Computed values

Within DFT (LDA), orthorhombic ordered W₀.₇₅Mo₀.₂₅Ta₂ in Immm (at 8 GPa) is found to have a calculated band gap of 0.0 eV.
trigonal Cd₃ZnSTe₃ in P3m1 was studied in HISS+SOC, where its calculated band gap equals 1.2 eV.
Within hybrid DFT (HSE06), monoclinic germanium monoarsenide in C2/m is found to have a calculated band gap of 0.9 eV. Measurements on it find a band gap of 0.8 eV (monoclinic layered, single crystal, 77 K, scanning tunnelling spectroscopy).
Within hybrid DFT (HSE06), orthorhombic CdZn₂S₂Se in C222 (+1% biaxial strain in the (001) plane) is found to have a calculated band gap of 1.8 eV.
Within G0W0 from PBE, BiTeCl in P63mc (on the r2SCAN+rVV10 structure) is found to have a calculated band gap of 1.9 eV. When BiTeCl (P63mc) is measured, the band gap is 0.7 eV (polar hexagonal layered, optical spectroscopy).
monoclinic Fe₅Rh₂Pd₂ in C2/m was studied in hybrid DFT (HSE06), where its calculated band gap equals 0.0 eV.
Within hybrid DFT (HSE06), the (110) face of cubic ScIrCoGa in F4̄3m (8.6 Å film) is found to have a calculated band gap of 0.0 eV.
Within hybrid DFT (HSE06), SrCu2Te2 in P-3m1 is found to have a calculated band gap of 1.8 eV.
Within hybrid DFT (HSE06), ZrTeS4 in Pmn21 is found to have a calculated band gap of 1.6 eV.
Within DFT (r2SCAN), YAu2Si in Cmcm is found to have a calculated band gap of 0.0 eV.
Within DFT (r2SCAN), orthorhombic YFe₅B₂ in Immm is found to have a calculated band gap of 0.0 eV.
rhombohedral chromium thiochloride in R3m was studied in hybrid DFT (HSE06), where its calculated band gap equals 2.8 eV.
rhombohedral NaHg in R3̄m (at 4 GPa) was studied in DFT (PBEsol), where its calculated band gap equals 0.0 eV.
antiferroelectric orthorhombic lead hafnium oxide was studied in hybrid DFT (HSE06), where its calculated band gap equals 3.8 eV. Experimentally, it has a band gap of 3.4 eV (perovskite, optical measurement).
tetragonal CsNaOsO₄ in I4̄ was studied in DFT (r2SCAN), where its calculated band gap equals 1.4 eV.
Within r2SCAN+U, tetragonal Pb₂MnO₄ in P4̄2₁c is found to have a calculated band gap of 1.7 eV.